First-principles data

Measurements on unstrained GaP (F-43m) find an electronic permittivity of 9.11 and a refractive index of 2.964 (at 10000 nm).
Task: estimate the PBE+D4 result for zinc-blende GaP (space group F-43m) ((111) in-plane biaxial strain of -3%).
Answer: relative permittivity εr (electronic contribution, averaged over directions) 10.13 and orientationally averaged refractive index in the long-wavelength limit 3.183

Q: What does r2SCAN meta-GGA give for BaIr₂B₂C (space group I4/mmm)?
A: The theoretical density is 11.19 g cm⁻³, the energy relative to the most stable decomposition products is 297 meV/atom, the cohesion energy is 6.25 eV/atom and the density of states at the Fermi level is 0.63 per eV per atom.

Task: estimate the GGA-PBEsol result for TiRhCuAl (space group P4mm).
Answer: minimum optical phonon frequency ω_min at the Γ point (imaginary modes negative) 130.3 1/cm

Q: What does r2SCAN meta-GGA give for Zr5BeGe3 (space group P63/mcm)?
A: The mean atomic volume is 18.3 Å^3/atom.

Q: What does HSEsol give for Pb₂HgTe₃ (space group P-3m1)?
A: The calculated bandgap energy is 0.00 eV.

Task: estimate the PET-OMAD-S (machine-learned potential) result for ordered Ta₀.₇₅Nb₀.₂₅C (space group P4/mmm).
Answer: K0 299 GPa

Task: estimate the GGA-PBE result for wurtzite CdS (space group P63mc).
Answer: minimum optical phonon frequency ω_min at the Γ point (imaginary modes negative) 41.13 1/cm

Q: What does r2SCAN+rVV10 give for Na₂Be(CO₃)₂ (space group P-1)?
A: The mean atomic volume is 10.8 Å^3/atom.

Task: estimate the r2SCAN+rVV10 result for LaIrI (space group P-3m1).
Answer: theoretical density 7.98 g cm⁻³, energy relative to the most stable decomposition products -20 meV/atom, cohesion energy 5.68 eV/atom and density of states at the Fermi level 0.23 per eV per atom

In experiments on unstrained AlAs (zinc blende, F-43m), the highest zone-centre phonon is 363 cm⁻¹ (Raman).
Q: What does GGA-PBE give for zinc-blende AlAs (space group F-43m) (+1.5% biaxial strain in the (110) plane, other dimensions held) (remark: without LO-TO splitting)?
A: The top zone-centre optical mode is 336 1/cm.

Q: What does GGA-PBE give for AuGaOS (space group P3m1) (in the AgGaOS lattice)?
A: The calculated bandgap energy is 0.00 eV.

Task: estimate the r2SCAN meta-GGA result for LaCdAlO₄ (space group I4mm).
Answer: mean atomic volume 12.0 Å^3/atom

Task: estimate the r2SCAN+rVV10 result for Tl2MgSiSe4 (space group I-42m).
Answer: pressure coefficient of the mean refractive index 39.31 10⁻³ per GPa, highest photoelastic stress coefficient 53.46 per TPa, maximum M2 (longitudinal acoustic mode) 92.49 10⁻¹⁵ s³/kg and maximum Brillouin figure of merit n⁷p²/(ρv) 1148 10⁻⁹ m² s/kg

Q: What does PBE+D3(BJ) give for a sheet of GeSe2 (space group P-3m1) (2 layers)?
A: The cleavage energy is 0.38 J m⁻².

Task: estimate the r2SCAN+rVV10 result for Ni₂PdS₆ (space group P2₁/c).
Answer: enthalpy of formation -0.33 eV/atom

Task: estimate the r2SCAN meta-GGA result for LiSb₂ (space group P4/mmm).
Answer: mean atomic volume 24.2 Å^3/atom

Task: estimate the r2SCAN+rVV10 result for Cs₃PdSb (space group I-43m).
Answer: net magnetic moment μ 0.00 μB per atom

Q: What does PET-MAD-S 1.6 (machine-learned potential) give for Pd2AuCuSn (space group P3m1)?
A: The minimum optical phonon frequency ω_min at the Γ point (imaginary modes negative) is 65.31 1/cm.

As measured, unstrained AlP (cubic, F-43m) has a density of 2.4 g/cm³ (300 K).
Task: estimate the GGA-PBEsol result for zinc-blende AlP ((110) in-plane biaxial strain of +0.8%).
Answer: theoretical density 2.325 g cm⁻³, average distance from each atom to its closest neighbor 2.374 Å, smallest first-neighbour distance of phosphorus 2.374 Å, first-shell P bond distance (max.) 2.382 Å and lattice strain Δd/d0 of the (110) planes -0.511 %

Q: What does r2SCAN+rVV10 give for ordered Cs₀.₅Rb₀.₅CuSe (space group P2₁/m)?
A: The theoretical density is 4.16 g cm⁻³, the energy relative to the most stable decomposition products is 1 meV/atom and the cohesion energy is 3.36 eV/atom.

Task: estimate the PBEsol+DMFT at 600 K result for TlMoO3 (space group P4mm) (double counting: following, kelvin: 600).
Answer: spectral weight on magnetic ions normalised to the total at the poorer edge of the DMFT energy gap, assigned 0 if there is no gap or a broad band sets it 0.0 %

Q: What does r2SCAN+U give for FrFeMo₂O₈ (space group Pnma) (remark: the magnetic order is undecided)?
A: The maximum magnetic moment on an individual atom is 4.05 Bohr magnetons, the magnetization is 0.00 T and the energy change from FM to the most stable non-FM ordering is -2 meV per magnetic atom.

Task: estimate the r2SCAN meta-GGA result for GdBC (space group Cmmm).
Answer: theoretical density 5.25 g cm⁻³, energy relative to the most stable decomposition products 474 meV/atom, cohesion energy 6.00 eV/atom and density of states at the Fermi level 0.32 per eV per atom

Q: What does r2SCAN meta-GGA give for BaMgTi₂O₆ (space group P-31m)?
A: The theoretical density is 4.12 g cm⁻³, the energy relative to the most stable decomposition products is 91 meV/atom and the cohesion energy is 6.25 eV/atom.